First-principles data

Task: estimate the r²SCAN+rVV10 result for MnAl2Te4 (space group I-4).
Answer: field gradient Vzz (Mn) 0.73 ×10²¹ V/m², field gradient's asymmetry (Mn) 0.01, quadrupole coupling size (Mn) 5.86 MHz, highest NQR line (Mn) 1.76 MHz, field gradient Vzz (Te) -24.1 ×10²¹ V/m² and field gradient's asymmetry (Te) 0.68

Q: What does PET-OMat-S+D3(BJ) (machine-learned potential) give for ceria (ceric oxide) (+1.5% biaxial strain in the (111) plane)?
A: The volume is 13.5 Å³/atom.
When unstrained CeO2 (Fm-3m) is measured, the volume is 13.19 Å³/atom (295 K, diffraction).

Task: estimate the r²SCAN result for RbZn3F9 (space group P6/mmm).
Answer: daylight through a 10 nm film 88 %, width of hyperbolic range 0.00 eV and mean interband ε2 from 800 to 2500 nm 2.8

Task: estimate the r²SCAN result for MgZrRh2 (space group P4/mmm).
Answer: field gradient's asymmetry (Rh) 0.00